Calculated properties

Crystal	Symmetry	Case	expt.	Theory	Remark	Electronic specific-heat coefficient γ [mJ/(mol K²)]
Au7AgPdSn3	Imm2	-	-	PBEsol+DMFT	-	7.12
Hf2Ta3NbC6	P-3m1	-	-	PBEsol+DMFT	-	7.94
Hf2CoPd3Ge3	Amm2	lattice parameters set to Ti2CoPd3Ge3 values	-	PBEsol+DMFT	-	25.074
NiAs-type titanium monoselenide (TiSe)	-	-	-	PBEsol+DMFT	-	5.022
GdNi2Al5	C2/m	-	-	PBEsol+DMFT	doubtful: differences from other cells or methods may come from unequal k-meshes, smearings or other settings	6.344
RuNiCuGa	F-43m	-	-	PBEsol+DMFT	-	13.748
Sc2FePt (110)	P4/mmm	11.2 Å thick film	-	PBEsol+DMFT	-	43.16
Co4Al3Ga5	P-43m	-	-	PBEsol+DMFT	-	26.47
ZrNbGe	P4/nmm	-	-	PBEsol+DMFT	-	3.396
Pd3Al	P4/mbm	-	-	PBEsol+DMFT	-	3.396
Ca2RuZn3	R-3m	-	-	PBEsol+DMFT	-	7.194
MoAlB MAB phase	-	-	Sommerfeld coefficient 1.941 mJ/(mol K²) (from the low-temperature heat capacity, on a polycrystal)	PBEsol+DMFT	-	1.950